Formula	Symmetry	Case	experimental value	Method	Remark	Result
Hf1 Sn1 Ta1	P4/nmm, no. 129	-	-	DFT-r2SCAN	-	density of states at the Fermi level with spin-orbit coupling 0.42 per eV per atom
lanthanum(III) selenide	R-3c, no. 167	-	-	r2SCAN+rVV10	-	occupation n_5d per La atom 1.7; occupation n_4f per La atom 0.2; occupied La 4f band centre relative to the VBM -0.69 eV; occupation n_4p per Se atom 4.7; occupied Se 4p band centre relative to the VBM -1.17 eV
Bi2 F6 O2	Cmce, no. 64	-	-	r2SCAN+rVV10	-	average electron effective mass 7.80 mₑ
F6 Sc1 Sn1 Tl1	P3, no. 143	-	-	DFT-r2SCAN	-	cell volume per atom 17.4 Å³ per atom
Cd1 F7 Hf1 Rb1	Cmcm, no. 63	-	-	DFT-r2SCAN	-	DOS effective mass md* of the conduction band 0.59 mₑ; Nc at 300 K 1.1e+19 per cm³; splitting between the lowest and second-lowest conduction bands 0.98 eV; effective mass of a hole (m*h) 20 mₑ; hole density-of-states effective mass 17 mₑ; effective density of states at the valence band edge at 300 K 1.8e+21 per cm³
ferroelectric lithium tantalate	-	-	smallest direct gap 4.9 eV (298 K), optical gap 4.64 eV (single crystal, optical absorption), density 7.45 g/cm³ (3m, single crystal)	r2SCANh	-	calculated minimum vertical gap between the valence and conduction bands 5.28 eV; calculated Eg (with SOC) 5.13 eV; volumetric mass density 7.51 g/cm^3; decomposition energy ΔEd (compound minus competing phases) -39 meV per atom
In5 Ni1 Ti1	P4/mmm, no. 123	-	-	DFT-r2SCAN	-	magnitude of the Ni quadrupole coupling constant 1.06 MHz; highest NQR transition frequency for Ni 0.528 MHz
ordered Sc5As1.5P1.5	P-62m, no. 189	-	-	DFT-r2SCAN	-	C11 207 GPa; C12 66.6 GPa; C13 48.1 GPa; C33 166 GPa; C44 63.4 GPa
Ag1 La1 S3 Sr1	Pnma, no. 62	-	-	DFT-r2SCAN	-	occupied S 3p band centre relative to the VBM -2.30 eV
C4 Nb1 Ta4 Ti3	P3m1, no. 156	Zr incorporated on the Nb sublattice, substitution level 1/4	-	DFT-r2SCAN	-	cell parameter a 3.098 Å; cell length c 19.77 Å; average bond length at the dopant site (3 nearest neighbors) 2.275 Å; relative change in volume per atom 0.654 %
Ag1 Cl6 H1 Rb2	P21/c, no. 14	-	-	r2SCAN+rVV10	-	H–Cl nearest-neighbor distance 1.58 Å; Ag–Cl nearest-neighbor distance 2.30 Å; Rb–Cl nearest-neighbor distance 3.31 Å
K2 O4 Rb1 Ru1	I-4, no. 82	-	-	DFT-r2SCAN	-	average electron effective mass 6.30 mₑ
Ba2 Ge6 Pd1	P-3m1, no. 164	-	-	DFT-r2SCAN	-	plasma frequency ωp 3.32 eV; square root of the mean-square Fermi velocity 6.30 ×10⁵ m/s; resistivity–mean free path product (ρλ) 30.0 ×10⁻¹⁶ Ω m²; minimum unscreened plasma frequency 3.12 eV; Drude plasma energy (maximum over directions) 3.42 eV; product of bulk resistivity and mean free path (ρ0λ) along the optimal axis 28.1 ×10⁻¹⁶ Ω m²
Nb1 Ni7 Pt4	P-1, no. 2	-	-	DFT-r2SCAN	-	plasma frequency ωp 3.69 eV; square root of the mean-square Fermi velocity 2.81 ×10⁵ m/s; resistivity–mean free path product (ρλ) 12.1 ×10⁻¹⁶ Ω m²; minimum unscreened plasma frequency 3.23 eV; Drude plasma energy (maximum over directions) 4.01 eV; product of bulk resistivity and mean free path (ρ0λ) along the optimal axis 10.5 ×10⁻¹⁶ Ω m²
Ca2 Ga1 O6 Pt1	P21/c, no. 14	-	-	DFT-r2SCAN	-	interband ε2 averaged over 800–2500 nm 1.4
Cl8 Cu2 Na1 Ru1	P-1, no. 2	-	-	r2SCAN+rVV10	-	E_f -0.99 eV per atom
tetragonal BiOCl	P4/nmm	-	volume 18.59 Å³/atom (diffraction)	DFT-PBEsol	-	cell volume per atom 18.5 Å³ per atom
Cd1 Cu2 Se1 Sn1 Te3	Cm, no. 8	temperature: 300 K	-	r2SCAN+rVV10	-	frequency below which phonons contribute 50% of κL 26 cm-1; frequency below which phonons contribute 90% of κL 67 cm-1
Ga1 La6 Ru2	C2/m, no. 12	-	-	DFT-r2SCAN	-	unscreened Drude plasma energy 3.11 eV; lowest principal unscreened plasma frequency 2.91 eV; lowest plasmon frequency 11.40 eV; total solar absorptance of an opaque surface 39 %; VLT (10 nm film) 18 %; hyperbolic bandwidth 0.00 eV
tin(II) hydroxychloride	P-1, no. 2	-	-	r2SCAN+rVV10	-	cell volume per atom 17.6 Å³ per atom
YCoSi	P4/nmm	-	-	DFT-PBEsol	-	elastic constant C13 84.75 GPa; elastic constant C33 108.1 GPa; elastic constant C44 63.86 GPa; largest single-site spin moment (m_max) 0.037 Bohr magnetons; νH 0.273; longitudinal wave velocity of the polycrystalline aggregate 5.482 km/s
La2 Mg3 Sn2	C2/m, no. 12	-	-	DFT-r2SCAN	-	unscreened Drude plasma energy 2.69 eV; lowest principal unscreened plasma frequency 2.27 eV; lowest plasmon frequency 12.12 eV; total solar absorptance of an opaque surface 47 %; VLT (10 nm film) 23 %; hyperbolic bandwidth 0.00 eV
Cu2 Hf1 S4 Zn1	I-42m, no. 121	temperature: 300 K	-	DFT-r2SCAN	-	frequency below which phonons contribute 50% of κL 37 cm-1; frequency below which phonons contribute 90% of κL 71 cm-1
Hf2IrPt5	Pbam	193Ir Mössbauer spectrum	-	DFT-r2SCAN	-	Ir Mössbauer isomer shift with respect to iridium metal -0.19 mm/s
Al1 Cu1 Ni1 Zn1	F-43m, no. 216	-	-	DFT-r2SCAN	-	real relative permittivity (n² − k²) at 633 nm -3.9; dielectric loss factor ε″ at 633 nm wavelength 6.0
B2 C1 Ir2 La1	I4/mmm, no. 139	-	-	DFT-r2SCAN	-	E_f -0.64 eV per atom
Ge1 Hg1 K2 Te4	I-42m, no. 121	-	-	r2SCAN+rVV10	-	hole effective mass in the ab plane 0.71 mₑ; hole effective mass along the c axis 1.0 mₑ
F1 O1 P1	Pna21, no. 33	-	-	r2SCAN+rVV10	-	distance to the convex hull 136 meV per atom; E_coh 4.45 eV per atom; volumetric mass density 2.31 g/cm^3
ordered In1.5Al0.5O3	R-3, no. 148	Si incorporated on the Al sublattice, lattice site 3a (0 0 0), growth environment most favourable for its incorporation	-	r2SCAN with HSE06 band edges	further charges may be stable	formation energy at the VBM for charge state +1 -2.30 eV; formation energy at the VBM for charge state 0 1.01 eV
Li1 Ni1 O12 P4	Cc, no. 9	-	-	r2SCAN+U	-	E_f -2.20 eV per atom
O15 Sr5 Ta4	P-3m1, no. 164	-	-	DFT-r2SCAN	-	hole effective mass in the ab plane 1.6 mₑ; hole effective mass along the c axis 15 mₑ
Ag3 Au7 Sn2	P2/m, no. 10	In incorporated on the Sn sublattice, substitution level 1/4	-	DFT-PBEsol	-	substitution energy -0.14 eV